As measured, GaAgTe2 (I-42d) has a thermal conductivity of 1.94 W/(m K) (polycrystal, 295 K, laser flash). Boltzmann equation in PET-MAD, on a structure that the potential relaxed and DFT didn't predicts that GaAgTe2 [I-42d] (temperature: 300) has a mean LTC at 300 K (phonon Boltzmann equation, machine-learned force field) of 2.39 W m-1 K-1, a phonon thermal conductivity in the direction of highest conductivity at 300 K from Boltzmann transport calculations with an ML potential of 2.42 W m-1 K-1, a smallest principal value of the MLIP-based BTE lattice thermal conductivity tensor at 300 K of 2.33 W m-1 K-1, a lattice thermal conductivity anisotropy ratio κ_max/κ_min at 300 K (BTE, machine-learned potential) of 1.04, an orientation-averaged phonon thermal conductivity at 300 K excluding phonon-isotope scattering (BTE with MLIP force constants) of 2.41 W m-1 K-1 and a mean relative phonon linewidth at 300 K (BTE, machine-learning potential) of 2.21 %.